The element Co has a first electron affinity of 0.66 eV. The element Pt has a first electron affinity of 2.13 eV. What is the first electron affinity of Hg? It is zero or negative, since the atom doesn't bind an extra electron. The first electron affinity of the Ge atom is 1.23 eV. Eu's first electron affinity is 0.12 eV. What is the first electron affinity of Kr? It is zero or negative, since the atom doesn't bind an extra electron.